According to r2SCAN meta-GGA, MnPd$_7$Be$_8$ (Pm$\bar{3}$m, cubic) has a calculated E$_{gap}$ of 0.00 eV.

According to HSE06 hybrid DFT, WNi$_2$ (P6/mmm, hexagonal) has a calculated E$_{gap}$ of 0.00 eV.

According to MS-B86bl, Zr$_3$Ti$_2$Pt (Cmmm, orthorhombic) has a calculated E$_{gap}$ of 0.00 eV.

According to GGA-PBEsol, L12 FePd$_3$ (-1.6% [110] uniaxial strain) has a calculated E$_{gap}$ of 0.00 eV. Measurements on unstrained FePd3 (Pm-3m) find a band gap of 0 eV (a metal, no gap).

At the HISS+SOC level, Cs$_2$Li$_4$Br$_5$Cl (I$\bar{4}$2m, tetragonal) shows a calculated E$_{gap}$ of 6.29 eV.

At the HSE06 hybrid DFT level, CaZrN$_2$ (R$\bar{3}$m, rhombohedral) shows a calculated E$_{gap}$ of 1.40 eV.

According to HSE06 hybrid DFT, Bi$_3$SbO$_2$Se$_4$ (Cm, monoclinic) has a calculated E$_{gap}$ of 1.58 eV.

At the HSE06 hybrid DFT level, Ca2Pt2Si (Fdd2) shows a calculated E$_{gap}$ of 0.00 eV.

At the HSE12s level, Si$_5$C$_2$Ge$_3$ (R3m, rhombohedral) (pressurized to 8 GPa) shows a calculated E$_{gap}$ of 0.00 eV.

According to GGA-PBEsol, SnGe$_2$Si$_2$ (Imm2, orthorhombic) ([100] axis strained by +4.5%, remaining dimensions unchanged) has a calculated E$_{gap}$ of 0.00 eV.

According to DD-PBE0, Rb$_2$KTeH (P4/mmm, tetragonal) (+2% [100] uniaxial strain) has a calculated E$_{gap}$ of 4.10 eV.

According to r2SCAN meta-GGA, Al$_4$N$_2$PSb (Pm, monoclinic) has a calculated E$_{gap}$ of 0.00 eV.

At the r2SCAN meta-GGA level, BaIn2Al2 (I4/mmm) shows a calculated E$_{gap}$ of 0.00 eV.

According to HSE06 hybrid DFT, Ca$_2$InAsN$_4$ (Pmn2$_1$, orthorhombic) has a calculated E$_{gap}$ of 2.19 eV.

According to LDA (VWN), Sb$_2$S$_2$Se (R$\bar{3}$m, rhombohedral) has a calculated E$_{gap}$ of 0.44 eV. Experiment gives Sb2S2Se (alloy, Pnma) a band gap of 1.42 eV (film, optical transmission).

At the HSEsol level, C10H6Se2 (P-1) shows a calculated E$_{gap}$ of 3.05 eV.

At the r2SCAN meta-GGA level, Pd$_5$CuAl$_2$ (Pbam, orthorhombic) shows a calculated E$_{gap}$ of 0.00 eV.

At the r2SCAN meta-GGA level, La$_4$CO$_2$S (P2/m, monoclinic) shows a calculated E$_{gap}$ of 0.00 eV.

At the r2SCAN+SOC level, MgLaCu$_2$ (Fm$\bar{3}$m, cubic) ((111) plane strained biaxially by +3.6%, remaining dimensions unchanged) shows a calculated E$_{gap}$ of 0.00 eV.

At the DFT-LDA level, Ca4Ir4Si3Ge (R3) shows a calculated E$_{gap}$ of 0.00 eV.

According to HSE06 hybrid DFT, a random alloy of Cu$_2$CdSiSe$_{0.417}$S$_{3.583}$ (Pmn2$_1$, orthorhombic) has a calculated E$_{gap}$ of 2.26 eV.

According to GGA-PBEsol, the (100) surface of ZrPt2Si2 (P4/nmm) (7.8 Å film) has a calculated E$_{gap}$ of 0.00 eV.

According to HSE06 hybrid DFT, CsCo(SO$_4$)$_2$ (P$\bar{1}$, triclinic) has a calculated E$_{gap}$ of 2.72 eV.

At the HSE06 hybrid DFT level, Pd$_2$AlGa (P4/mmm, tetragonal) (superlattice with 1/1 periodicity) shows a calculated E$_{gap}$ of 0.00 eV.